YbCdGe in P6̄2m, no. 189; r2SCAN; ρλ product along the least favorable axis 214 ×10⁻¹⁶ Ω m²
rhombohedral lanthanum gallate in R3̄c, no. 167, Mg_La center, optimal growth conditions for forming the defect; r²SCAN with HSE06 band edges (remark: further charges may be stable); midgap formation energy 1.28 eV
IrRhNiAg in Cmm2, no. 35; PBEsol+DMFT; largest paramagnetic-state d-shell local moment at long times 0.367 μB; largest unscreened (instantaneous) d-shell local moment 1.277 μB; quasiparticle mass enhancement 1.505
RhB in Pnma; r2SCAN; plasma energy 1.20 eV; root-mean-square Fermi velocity 2.40 ×10⁵ m/s; figure of merit ρ_0λ 88.5 ×10⁻¹⁶ Ω m²; minimum plasma energy ħω_p 1.13 eV; max. plasma freq. 1.32 eV; best-axis ρλ 87.6 ×10⁻¹⁶ Ω m²
Eu7Cl2F12 in P-6; r2SCAN; conduction-band effective mass parallel to the ab plane 0.67 m0; electron mass parallel to the c-axis 0.52 m0
Y₆IrS₄ in Cmcm, no. 63; r2SCAN; yttrium 4d density of states at the Fermi energy per eV per yttrium atom 0.55; iridium 5d density of states at the Fermi energy per eV per iridium atom 0.31; sulfur 3p density of states at the Fermi energy per eV per sulfur atom 0.062
ThCo2Ge2 in I4/mmm; r2SCAN; K_0 143 GPa
TiTa₂Pd in P4mm, no. 99; r2SCAN; plasma energy 5.09 eV; root-mean-square Fermi velocity 4.72 ×10⁵ m/s; figure of merit ρ_0λ 9.43 ×10⁻¹⁶ Ω m²; minimum plasma energy ħω_p 3.99 eV; max. plasma freq. 5.56 eV; best-axis ρλ 7.99 ×10⁻¹⁶ Ω m²
Pd₂Pt₃Cu₂ in C2/m, no. 12; r2SCAN; main component V_zz of the EFG tensor at Pd -1.31 ×10²¹ V/m²; unsigned quadrupole coupling constant (QCC) of Pd 21.0 MHz; highest NQR transition frequency for Pd 5.96 MHz; main component V_zz of the EFG tensor at Cu -0.82 ×10²¹ V/m²; EFG asymmetry parameter η at the Cu site 0.71
CaLa₂S₄ (calcium lanthanum sulfide) in I4̄2d, no. 122; HSE06; cell volume per atom 23.4 Å3/atom
ZrTi2SiO8 in Cmmm; PET-OMAD-S (machine-learned potential); cell volume per atom 10.2 Å3/atom
AlPSe in P21/m; rev-vdW-DF2; ΔE_f -0.50 eV per atom
In₂SiS₃ in P1̄, no. 2; r²SCAN + SOC; undoped thermopower S at 900 K with relaxation time inversely proportional to the DOS -164 uV/K
Ti₃Nb₂Zn in Cmmm, no. 65, in the unit cell of Ti₃Mo₂Zn; LDA (VWN); N(E) within ~0.2 eV of E_F 1.246 states/eV per atom
cubic mercury telluride in F4̄3m, no. 216; rVV10; rigidity modulus μ of the isotropic aggregate 10.8 GPa; tensile modulus (isotropic) 29.4 GPa; effective isotropic Poisson ratio 0.363; elastic stiffness coefficient c11 43.3 GPa; elastic stiffness coefficient c12 31.9 GPa; elastic stiffness coefficient c13 31.9 GPa; vs observed: shear modulus = 14.6 GPa (290 K, Hill average from single-crystal stiffnesses), Young's modulus = 39.4 GPa (290 K, Hill average from single-crystal stiffnesses), Poisson's ratio = 0.344 (isotropic average of measured elastic constants), C11 = 54.8 GPa (zincblende, 290 K), C12 = 36.76 GPa (single crystal, 290 K, ultrasonic)
BaSrSi in Pnma, no. 62; r2SCAN; average vibrational frequency of the barium atoms 77 cm^-1; average vibrational frequency of the strontium atoms 84 cm^-1; average vibrational frequency of the silicon atoms 180 cm^-1
Hf₅Sn₃ in P6₃/mcm, no. 193; r2SCAN; bare conduction-electron plasma energy E_p 2.66 eV; minimum Drude plasma frequency over polarization directions 2.22 eV; position of the lowest plasmon resonance 16.47 eV; solar energy absorption of an opaque layer 48 %; daylight transmission at 10 nm thickness 21 %; hyperbolic window width 0.00 eV
Cs₃RbTl₂Cl₁₀ in Pmm2, no. 25; optB88-vdW; electron effective mass 0.73 m0
MgTaVO₂F₈ in Cm, no. 8; HSE06+D3(BJ); theoretical E_g 4.25 eV
CsEuAg₂Te₄ in P4mm, no. 99; r²SCAN+rVV10; average Bader volume per Cs atom 37.9 Å³; average Bader volume per Ag atom 21.1 Å³; average Bader volume per Eu atom 20.6 Å³; average Bader volume per Te atom 36.9 Å³
BaAcSbTe in R3m, no. 160; r²SCAN+rVV10; E(VB) − E(VB−1) 0.00 eV
ZnY2GeN4 in I-42m; r2SCAN; cell volume per atom 14.8 Å3/atom
Nb₂Mn₃Si in P6₃/mmc, no. 194, (101̄1) slab; r2SCAN; surface energy per unit area 2.45 J/m2
Ta₄IrCo in P4/mcc, no. 124, neutral V_Ta center, periodic cell with 24 atoms; r2SCAN; average outward displacement of the defect's nearest neighbors -0.154 angstrom; displacement d_max of the most displaced host atom 0.351 angstrom
Cr3GeN in P-421m; r2SCAN; cell volume per atom 12.6 Å3/atom; vs observed: volume = 11.59 Å³/atom (diffraction)
Ir₂TaGa in P4/mmm, no. 123; r2SCAN; K_0 274 GPa
CaPd₆Ag₆ in Immm, no. 71; r2SCAN; plasma energy 4.77 eV; root-mean-square Fermi velocity 6.78 ×10⁵ m/s; figure of merit ρ_0λ 15.4 ×10⁻¹⁶ Ω m²; minimum plasma energy ħω_p 4.52 eV; max. plasma freq. 4.98 eV; best-axis ρλ 13.7 ×10⁻¹⁶ Ω m²
chalcopyrite copper aluminum disulfide; PBEsol; median of the optical transition energies 5.930 eV
YbAgIn₂ in Cmcm, no. 63; PBEsol (remark: doubtful: two programs disagree under PBEsol); ΔE_f -0.38 eV per atom
amorphous Y0.9Hf0.1O1.55 on InAs; r²SCAN with hybrid band edges (remark: a learned potential made the glass; this method failed its lab check); conduction band offset (barrier for electrons) 3.227 eV; valence band offset (barrier for holes) 2.283 eV
Au(111) on ZrO2(−111) (baddeleyite structure); r²SCAN+rVV10; equilibrium interfacial distance d_0 2.08 angstrom
Tl₂Te₃O₇ in P1̄, no. 2, T/K = 300; r2SCAN; lattice thermal conductivity κ_L of an individual 100 nm crystallite along the a axis 0.79 W/(m K); grain-interior phonon thermal conductivity parallel to b at 100 nm grain size 0.57 W/(m K); lattice thermal conductivity κ_L of an individual 100 nm crystallite along the c axis 0.47 W/(m K)